| compound | symmetry | case | theory | remark | result | measured |
|---|---|---|---|---|---|---|
| Li2CuBr2Cl | No. 36 | - | DFT-r2SCAN | - | electric field gradient V_zz at Cl 4.87 ×10²¹ V/m²; Cl-site field-gradient asymmetry parameter 0.76; Cl quadrupolar coupling constant C_Q (absolute value) 9.63 MHz; highest Cl NQR frequency 5.25 MHz | - |
| YAgSnS4 | No. 74 | - | DFT-r2SCAN | - | m_e* 0.21 mₑ | - |
| Na2S(111) (Fm-3m) with a NaYS2(10-14) (R-3m) overlayer, lattice match 2 | - | - | r2SCAN+rVV10 | - | work of separation 0.491 J/m2; shortest interatomic distance across the interface 2.68 Å; interface dipole potential 1.23 eV | - |
| EuCd2Sb2 | No. 164 | - | r2SCAN+rVV10 | - | net magnetization 1.40 μB per atom | saturation moment per atom = 1.4 μB (trigonal, single crystal, in a saturating field, 2 K, isothermal magnetisation) |
| β-diplatinum silicide | - | +3.38% shear strain between [0001] and [1-100] | MACE-MPA-0 (machine-learned potential) | - | ΔE vs. the undeformed cell 3.159 meV per atom; shear stress component 1.997 GPa | - |
| BaSrScFeO6 | No. 216 | - | TASK | not the ground state | largest atomic spin magnetic moment 2.787 μB | - |
| RbNpO3 | No. 221 | - | DFT-r2SCAN | - | density of states at the Fermi energy including spin-orbit interaction 0.17 per eV per atom | - |
| CaFeRuO4 | Pmmn | - | r2SCAN+U | - | net magnetization 0.00 μB per atom | - |
| bixbyite In2O3 | Ia-3 | Mo on In's site next to Zn on In's site | DFT-r2SCAN | - | complex binding energy ((Mo_In–Zn_In)^•• formed from Mo_In^••• + Zn_In′, positive means attraction) 1.41 eV; complex binding energy ((Mo_In–Zn_In)^• formed from Mo_In^•• + Zn_In′, positive means attraction) 1.00 eV | - |
| BaZn2Si2 | No. 139 | - | DFT-r2SCAN | - | highest lattice vibrational frequency 373 cm⁻¹; ⟨ω_ph⟩ 169 cm⁻¹; θ_D (from mean phonon frequency) 324 K; width of the widest forbidden frequency range between phonon bands 64 cm⁻¹; E_ZPE 31.4 meV per atom; c_v at 298 K 0.360 J g⁻¹ K⁻¹ | - |
| Hf3Cu4Ga4 | No. 71 | - | DFT-r2SCAN | - | net magnetization 0.00 μB per atom | - |
| CsLuCdTe3 | No. 63 | conduction-band electrons | r2SCAN+SOC | - | maximum PF/τ at 300 K 8.3 ×10¹⁰ W/(m K² s); maximum PF/τ at 600 K 18 ×10¹⁰ W/(m K² s); maximum PF/τ at 900 K 28 ×10¹⁰ W/(m K² s) | - |
| CsKSeF6 | P312 | - | DFT-HSE06 | doubtful: two programs disagree under PBEsol | length of lattice vector c 5.892 Å | - |
| Na2CdSbH | No. 123 | - | PET-MAD-S 1.6 (machine-learned potential) | - | ΔH_f -0.29 eV per atom | - |
| Ni(111) on a CaCO3(10−14) substrate | - | - | r2SCAN+rVV10 | this method failed a lab check: a work of adhesion's change between two substrates | work of separation 0.77 J/m2; metal–substrate work of adhesion W_a (not exceeding 2σ_metal) 0.77 J/m2; wetting angle 133 ° | - |
| Cu2AlGaSe4 | No. 82 | - | rSCAN | - | directionally averaged hole effective mass (harmonic mean) 0.341 mₑ; median photon energy hν for optical transitions 5.003 eV | - |
| GaAlBP3 | No. 8 | - | DFT-HSE06 | - | ΔH_f -0.42 eV per atom | - |
| AgGeSiP3 | Cm | - | r2SCAN+SOC | The undoped crystal's own electrons and holes change the coefficient by 10 μV/K or more up to 10²⁰ per cm³ at 300 K, up to 10²⁰ at 600 K and up to 10²⁰ at 900 K, and the second set's often at heavier doping and lower temperature too. Those values, of which some even have their sign reversed, hang on the overlap, and on giving electrons and holes the same relaxation time. r2SCAN can close a real gap. HSE06 gives these bands a gap of 0.31 eV | undoped Seebeck coefficient along the third-best conducting direction at 300 K 17 μV/K; undoped Seebeck coefficient along the third-best conducting direction at 600 K 32 μV/K; undoped Seebeck coefficient along the third-best conducting direction at 900 K -19 μV/K | - |
| Ba2PtCu | R3m | - | DFT-r2SCAN | - | DOS within ~0.4 eV of E_F 0.699 states/eV per atom | - |
| Cu3Au(111) on a graphite-structured C(0001) substrate | - | - | r2SCAN+rVV10 | this method failed its lab check | work of separation 0.47 J/m2; metal–substrate work of adhesion W_a (not exceeding 2σ_metal) 0.47 J/m2; wetting angle 135 ° | - |
| Ba2GeTe2Se2 | No. 11 | - | r2SCAN+SOC | The undoped crystal's own electrons and holes change the coefficient by 10 μV/K or more up to 10¹⁸ per cm³ at 900 K, and the second set's often at heavier doping and lower temperature too. Those values hang on the gap, and on giving electrons and holes the same relaxation time. r2SCAN usually makes a gap too narrow. HSE06 gives these bands a gap of 1.42 eV | intrinsic σ/τ at 600 K 0.00029 ×10¹⁸ per Ω m s; intrinsic σ/τ at 900 K 0.013 ×10¹⁸ per Ω m s | - |
| MnV(PO4)2 | No. 11 | - | r2SCAN+U | - | net magnetization 0.50 μB per atom | - |
| Ca2ZnIn | No. 123 | - | DFT-r2SCAN | - | CIELAB lightness 79; CIE 1976 a* coordinate 4; CIE b* -2; chroma in the CIE L*a*b* colour space 4 | - |
| CaIrSn | No. 129 | +3% biaxial strain in the (001) plane, other dimensions held | DFT-PBEsol | without LO-TO splitting | highest phonon wavenumber at q = 0 (without LO–TO splitting) 194 cm⁻¹ | - |